Q: What does r2SCAN give for cubic Mg (space group Im3̄m)?
A: The London penetration depth is 29 nm, the coherence length is 12000 nm, the Sommerfeld coefficient with phonon enhancement is 1.3 mJ/(K² mol of formula units), the states of both spins at Fermi level is 0.39 per eV per atom, the plasma energy is 8.3 eV and the root mean square Fermi speed is 1.23 ×10⁶ m/s.
Experiment gives Mg (P63/mmc) a Sommerfeld coefficient of 1.3 mJ/(mol K²) (from the heat capacity).

Task: estimate the r2SCAN result for fcc Li.
Answer: London penetration depth 33 nm, coherence length 5700 nm, Sommerfeld coefficient with phonon enhancement 1.5 mJ/(K² mol of formula units), states of both spins at Fermi level 0.47 per eV per atom, plasma energy 6.9 eV and root mean square Fermi speed 0.90 ×10⁶ m/s
In the lab, Li (Im-3m) shows a plasma energy of 6.4 eV (by fitting optical data). In the lab, Li (bcc, Im-3m) shows a Sommerfeld coefficient of 1.63 mJ/(mol K²).